Simulation summary

Compound	Symmetry	Case	Theory	Remark	Result	measured
RuTiTaO6	P42nm, #102	-1.5% (001) biaxial strain	r2SCAN	-	(001) out-of-plane strain 1.685 %	-
dipotassium cyanamide	C2/m, #12	-	r2SCAN	-	electron DOS mass mde 0.71 m₀; electron effective density of states (Nc) at 300 K 1.5e+19 per cm³; energy separation between the two lowest conduction bands 1.29 eV; mh* 4.0 m₀; density-of-states mass md* for holes 7.7 m₀; effective density of states in the valence band at 300 K 5.4e+20 per cm³	-
Ca2Mg2GeSi	P4mm, #99	nitrogen dopant on a germanium site (N_Ge), in the growth limit that most favours this defect	r2SCAN with HSE06 band edges	-	formation energy with the Fermi level at midgap 1.66 eV	-
MgZrRhIn	F-43m, #216	-	LDA	-	DOS within ~0.2 eV of EF 0.515 states/eV per atom; average Fermi velocity 3.668 10⁵ m/s; G_VRH 30.97 GPa; modulus of elasticity (Hill average) 85.92 GPa; second-order elastic constant C11 145.5 GPa; second-order elastic constant C12 117.7 GPa	-
3R-MoSe2	R3m	-0.75% uniaxial strain along [11-20]	r2SCAN+D3(BJ)	-	theoretical lowest direct bandgap 1.588 eV	unstrained MoSe2 (P63/mmc): smallest direct gap = 1.54 eV (spectroscopic ellipsometry)
Zr3Ir2CuZnAl2	Amm2, #38	-	r2SCAN	-	400–700 nm absorption cross section per volume of a sphere in water in the small-particle limit 13 μm²/μm³; 700–1350 nm absorption cross section per volume of a sphere in water in the small-particle limit 3.8 μm²/μm³	-
SnBiSb2	R-3m, #166	-	r2SCAN+rVV10	-	plasma frequency ωp 8.41 eV; vF,rms 13.3 ×10⁵ m/s; product of resistivity and mean free path 9.64 ×10⁻¹⁶ Ω m²; lowest plasma frequency ωp 8.27 eV; largest intraband plasma frequency 8.67 eV; figure of merit ρλ along the optimal transport axis 9.15 ×10⁻¹⁶ Ω m²	-
amorphous Si55Al45 oxide	-	-	r2SCAN+rVV10	a learned potential made the glass	harmonic phonon specific heat at 500 K 0.989 J/(g K); harmonic phonon specific heat at 600 K 1.05 J/(g K)	-
Mg2Ru2Si	P4/mbm	-	r2SCAN	-	Ru 4d projected DOS at the Fermi level (states/eV per Ru atom) 1.18; Si 3p projected DOS at the Fermi level (states/eV per Si atom) 0.10	-
LaAgGa	Imm2, #44	-	r2SCAN	-	Bader partial charge averaged over La sites 1.44 e; Bader partial charge averaged over Ag sites -0.83 e; Bader partial charge averaged over Ga sites -0.61 e	-
(001) nickel phosphorus triselenide surface	C2/m, #12	top layer 3 Se, then P	r2SCAN+rVV10	-	sphere-integrated magnetic moment of the topmost nickel atoms 1.32 μ_B	-
GeMo2O6	P42/mnm, #136	-	r2SCAN+rVV10	only rough, in a semimetal	second-largest principal plasma energy ħω_p as a fraction of the largest 1	-
BaMg3TiN4	Cm	holes	HSE06 with spin–orbit coupling	-	(S²σ/τ)_max at T = 300 K subject to abs(S) ≥ 100 μV/K 10 ×10¹⁰ W/(m K² s)	-
hexagonal tungsten monocarbide	P-6m2, #187	-	r2SCAN with spin–orbit coupling	The undoped crystal's own electrons and holes change the coefficient by 10 μV/K or more up to 10²¹ per cm³ at 300 K, up to 10²¹ at 600 K and up to 10²¹ at 900 K, and the second set's often at heavier doping and lower temperature too. Those values hang on the overlap, and on giving electrons and holes the same relaxation time. r2SCAN can close a real gap. HSE06 gives these bands no gap	a-axis electrical conductivity per relaxation time σ/τ of the undoped material at 300 K 160 ×10¹⁸ per Ω m s; a-axis electrical conductivity per relaxation time σ/τ of the undoped material at 600 K 160 ×10¹⁸ per Ω m s; a-axis electrical conductivity per relaxation time σ/τ of the undoped material at 900 K 170 ×10¹⁸ per Ω m s; ratio of c-axis electrical conductivity to relaxation time at 300 K without doping 170 ×10¹⁸ per Ω m s; ratio of c-axis electrical conductivity to relaxation time at 600 K without doping 170 ×10¹⁸ per Ω m s; ratio of c-axis electrical conductivity to relaxation time at 900 K without doping 170 ×10¹⁸ per Ω m s	-
BaAgScS3	Pnma, #62	-	r2SCAN	-	electric field gradient Vzz at Ag 3.33 ×10²¹ V/m²; silver electric field gradient (EFG) asymmetry parameter 0.08; electric field gradient Vzz at Ba -3.31 ×10²¹ V/m²; barium electric field gradient (EFG) asymmetry parameter 0.14; Ba quadrupolar coupling constant CQ (absolute value) 18.9 MHz; maximum barium nuclear quadrupole resonance (NQR) frequency 9.47 MHz	-
Rh(001) on MoN(10−10) (δ-MoN structure)	-	-	r2SCAN+rVV10	-	work of separation W_sep 3.86 J m⁻²; adhesion work (no more than twice the surface energy of the metal) 3.86 J m⁻²; contact angle θ 75.2 °; interfacial separation 1.63 Å	-
La10Si8N3	P-62m	-	r2SCAN	-	lightness in the CIE L*a*b* color space 71; a* coordinate in CIELAB color space 5; CIELAB b* (+ yellow, − blue) 0.00; CIELAB chroma C* 5	-
HfTi3C2S2	P3m1, #156	-	r2SCAN	-	lightness in the CIE L*a*b* color space 72; a* coordinate in CIELAB color space 1; CIELAB b* (+ yellow, − blue) 11; CIELAB chroma C* 11	-
BaMgGa	P4/nmm, #129	-	vdW-DF	-	DOS within ~0.4 eV of EF 0.725 states/eV per atom	-
CsK2Cd2Cl7	I4/mmm, #139	-	r2SCAN+rVV10	-	electric field gradient Vzz at Cs 1.52 ×10²¹ V/m²; cesium electric field gradient (EFG) asymmetry parameter 0.00; Cs quadrupolar coupling constant CQ (absolute value) 0.126 MHz; maximum cesium nuclear quadrupole resonance (NQR) frequency 0.027 MHz; electric field gradient Vzz at K -1.08 ×10²¹ V/m²; potassium electric field gradient (EFG) asymmetry parameter 0.00	-
InSiP	Imm2, #44	-	r2SCAN+rVV10	-	compression modulus 77 GPa	-
Ti3Te4	C2/m, #12	-	PBEsol	-	DOS within ~0.2 eV of EF 0.812 states/eV per atom	-
MnCu3Al6	P3m1	-	PBEsol	-	length of lattice vector a 4.083 Å; lattice constant c 10.03 Å	-
Zr2S2SeTe	P3m1, #156	-	rVV10	-	softest optical mode frequency at q = 0 (negative if unstable) 25.21 cm-1	-